Computed values

Ba3ScInN4 in P-1
functional: r²SCAN
V/N: 20.4 Å^3/atom

Ir₄Ru₅ in No. 139
functional: PET-OMat-S (machine-learned potential)
V/N: 14.1 Å^3/atom

MnSnO₃ in No. 161
functional: r²SCAN
V/N: 11.7 Å^3/atom
measured: MnSnO3 (R-3): volume 12.02 Å³/atom (diffraction)

TiTa₂Mo₃ in No. 123
functional: r²SCAN
V/N: 16.4 Å^3/atom

low-temperature orthorhombic NaCN in Pmmn
functional: r²SCAN
V/N: 15.6 Å^3/atom

MgZn2O3 in P31m
functional: HSE06
V/N: 11.9 Å^3/atom

AgNiPd₂O₆ in No. 65
functional: r²SCAN
V/N: 10.9 Å^3/atom

Zr₂N in No. 58
functional: MACE-MPA-0 (machine-learned potential)
V/N: 16.2 Å^3/atom

RuCoAl in No. 63, +1.6% biaxial strain in the (001) plane
functional: PET-OMat-S (machine-learned potential)
V/N: 13.3 Å^3/atom

InGaBSb₃ in No. 9
functional: r²SCAN
V/N: 26.4 Å^3/atom

RbPbCuF₆ in No. 74
functional: r²SCAN+U
V/N: 16.6 Å^3/atom

KCuSe in No. 194
functional: r²SCAN
V/N: 24.1 Å^3/atom
measured: volume 24.06 Å³/atom (diffraction)